When Zn₄La₃Ge₂ in C2/m, #12 is calculated with r2SCAN, the bulk modulus is 69 GPa.

When Rh2CoGe in I4/mmm is calculated with SevenNet-l3i5 (machine-learned potential), the bulk modulus is 220 GPa.

When TiInBa₂S₅ in Cmc2₁, #36 is calculated with r2SCAN+rVV10, the bulk modulus is 49 GPa.

Experimentally, CrO2 (P42/mnm) has a bulk modulus of 235 GPa (powder, high-pressure X-ray diffraction). We ran r2SCAN+U on rutile CrO2 in P42/mnm and found that its bulk modulus is 244 GPa.

In experiments on As2O3 (P21/c), the bulk modulus is 21 GPa (synchrotron powder diffraction in helium to 30 GPa). We ran r2SCAN+rVV10 on claudetite (As₂O₃) and found that its bulk modulus is 22 GPa.

When MnFe3B2 in Fdd2 is calculated with r2SCAN, the bulk modulus is 197 GPa.

When GeSeS in Pc is calculated with r2SCAN+D4, the bulk modulus is 15 GPa.

When Zn₂Ir₃ in R3̄m, #166 is calculated with PBEsol, the bulk modulus is 261 GPa.